{"compound": "zincblende BN", "method": "WC", "atomic volume [Å³/atom]": 5.9, "expt.": "volume = 5.91 Å³/atom (diffraction)"}
{"compound": "LiNa2F3", "space_group": "Immm", "method": "PBEsol", "effective mass of electrons [m_e]": 0.62}
{"compound": "zinc-blende AlP", "space_group": "F-43m", "system": "at 4 GPa", "method": "HSE06", "calculated minimum vertical band gap [eV]": 4.637, "expt.": "AlP (zincblende, F-43m) at ambient pressure: smallest direct gap = 3.63 eV (4 K, optical)"}
{"compound": "CdLi2Cl4", "space_group": "Pc", "method": "a learned potential, harmonic, on a structure that the potential relaxed and DFT didn't", "MLIP-predicted lowest ω_opt(Γ) (< 0 if imaginary) [cm^-1]": 53, "MLIP highest zone-center phonon frequency without the non-analytical correction [cm^-1]": 430, "lowest cell-doubling zone-boundary phonon frequency (MLIP, imaginary modes shown as negative) [cm^-1]": 15, "largest imaginary phonon frequency from a machine-learning potential (given as negative, 0 if none) [cm^-1]": 0, "highest phonon wavenumber calculated with a machine-learning force field [cm^-1]": 468, "average vibrational frequency calculated with a machine-learned force field [cm^-1]": 186}
{"compound": "Mg5CaSb2As2", "space_group": "P-3m1", "method": "HSE06", "calculated band gap Eg [eV]": 1.35}
{"compound": "Sn2InCuP4", "space_group": "I-4", "system": "temperature: 300", "method": "Boltzmann equation in PET-MAD, on a structure that the potential relaxed and DFT didn't", "ratio of coherences' conductivity κC to total lattice thermal conductivity at 300 K (Boltzmann equation, machine-learned force field) [%]": 0.0, "τ_4ph⁻¹/τ_tot⁻¹ for heat-carrying phonons at T = 300 K (machine-learned potential, Boltzmann equation) [%]": 17, "Λ at κ_cum/κL = 0.5 (MLP-based phonon BTE, 300 K) [nm]": 333.7}
{"compound": "rutile GeO2", "system": "+1% biaxial strain in the (001) plane, other dimensions held", "method": "PBE0", "calculated minimum vertical band gap [eV]": 4.106, "expt.": "unstrained GeO2 (rutile, P42/mnm): band gap = 4.68 eV (10 K, optical absorption)"}
{"compound": "Ba2CaMg3P4", "space_group": "P-4m2", "method": "HSEsol", "calculated band gap Eg [eV]": 1.16}
{"compound": "PrB6", "space_group": "Pm-3m", "method": "r²SCAN", "atomic volume [Å³/atom]": 10.1, "expt.": "volume = 10.00 Å³/atom (diffraction)"}
{"compound": "MgLa2O4", "space_group": "Cmce", "method": "r2SCAN, of the electrons alone, at long wavelengths", "optical refractive index": 2.111, "refractive index anisotropy (Δn)": 0.112}
{"compound": "Na3Li", "space_group": "Cmmm", "method": "r²SCAN", "mass per unit volume [g/cm3]": 0.94, "cohesive energy [eV atom⁻¹]": 1.17, "electronic density of states at the Fermi level N(EF) [per eV per atom]": 0.45}
{"compound": "Ni7Te3", "space_group": "I4/mmm", "method": "r2SCAN+rVV10", "remark": "the magnetic order is undecided", "net spin moment [μB/atom]": 0.24}
{"compound": "rocksalt HfC", "system": "-1% biaxial strain in the (001) plane", "method": "PBEsol+SOC", "atomic volume [Å³/atom]": 12.0}
{"compound": "Li2CaSiO4", "space_group": "I-42m", "system": "compare: mixture", "method": "PBEsol", "V0 (PBEsol) [Å³/atom]": 10.16, "PBEsol formation energy [eV atom⁻¹]": -2.751, "expt.": "volume = 10.33 Å³/atom (diffraction)"}
{"compound": "RbH2SI", "space_group": "Pmma", "method": "HSE06", "calculated lowest direct bandgap [eV]": 4.83}
{"compound": "NaMn2Br6", "space_group": "C2", "method": "r²SCAN", "net spin moment [μB/atom]": 1.00}
{"compound": "Pd2GeSi", "space_group": "Pmm2", "method": "PBE", "remark": "doubtful: it includes the strain energy of another functional's geometry", "formation energy per atom [eV atom⁻¹]": -0.41}
{"compound": "CuNi2Ti", "space_group": "Pmmn", "method": "r²SCAN", "charge-current spin polarization Pj (majority spin positive) [%]": 0.0, "minimum directional plasma frequency [eV]": 3.10, "free-carrier plasma frequency along the direction where it is highest [eV]": 4.83, "mean ρλ [10⁻¹⁶ Ω m²]": 11.8, "resistivity–mean free path product along the most favorable axis [10⁻¹⁶ Ω m²]": 9.1, "ρ0λ along the worst transport axis [10⁻¹⁶ Ω m²]": 21.8}
{"compound": "O3-ScNaO2", "space_group": "R-3m", "method": "PBEsol", "remark": "doubtful", "softest optical mode frequency at q = 0 (negative if unstable) [cm^-1]": 177.6, "lattice thermal conductivity at 300 K, averaged over x, y and z [W/(m·K)]": 11.84, "basal-plane (⊥ c) lattice thermal conductivity at T = 300 K [W/(m·K)]": 14.51, "c-axis κ_lat at 300 K [W/(m·K)]": 6.492, "direction-averaged lattice contribution to the thermal conductivity at 300 K with every element isotopically pure [W/(m·K)]": 11.84}
{"compound": "Ti2ScCsO6", "space_group": "Imm2", "system": "temperature: 300", "method": "r²SCAN", "r2SCAN Boltzmann-transport lattice thermal conductivity κl along the best-conducting direction at 300 K [W/(m·K)]": 5.62, "isotropic average of the lattice thermal conductivity tensor at 300 K without isotopic disorder (phonon Boltzmann equation, r2SCAN meta-GGA) [W/(m·K)]": 3.52, "four-phonon contribution to the total scattering rate of heat-carrying phonons at 300 K (BTE, r2SCAN) [%]": 9, "cutoff MFP giving half of the total lattice thermal conductivity at 300 K by the BTE with the r2SCAN meta-GGA [nm]": 5.4}
{"compound": "fcc Ag", "method": "PET-OMAD-S (machine-learned potential)", "atomic volume [Å³/atom]": 16.6, "expt.": "volume = 17.06 Å³/atom (diffraction)"}
{"compound": "AgFeCaAs2", "space_group": "P21/c", "method": "r²SCAN", "mass per unit volume [g/cm3]": 5.58, "E_compound − E_competing phases [meV atom⁻¹]": 13, "cohesive energy [eV atom⁻¹]": 3.64}
{"compound": "Mg3ZrN3F", "space_group": "Pm-3m", "system": "temperature: 300", "method": "r²SCAN", "four-phonon contribution to the total scattering rate of heat-carrying phonons at 300 K (BTE, r2SCAN) [%]": 9, "cutoff MFP giving half of the total lattice thermal conductivity at 300 K by the BTE with the r2SCAN meta-GGA [nm]": 67.2}
{"compound": "AuCsSe2", "space_group": "C2/c", "method": "r2SCAN+rVV10", "calculated band gap Eg [eV]": 0.92}